r2SCAN+rVV10 predicts that Ti2AlCsO6 (C2/c) has an energy above competing phases of 9 meV/atom.
PET-OMAD-S (machine-learned potential) gives NaN3 (R-3m) a lowest optical phonon at the zone centre (negative if imaginary) of 119.7 cm⁻¹.
GGA-PBEsol predicts that tetragonal YC2 (I4/mmm) has a volume of 13.5 Å³/atom. Measurements on it find a volume of 13.95 Å³/atom (diffraction).
r2SCAN+U predicts that MnCoO2 (P-4m2) has a volume of 12.5 Å³/atom.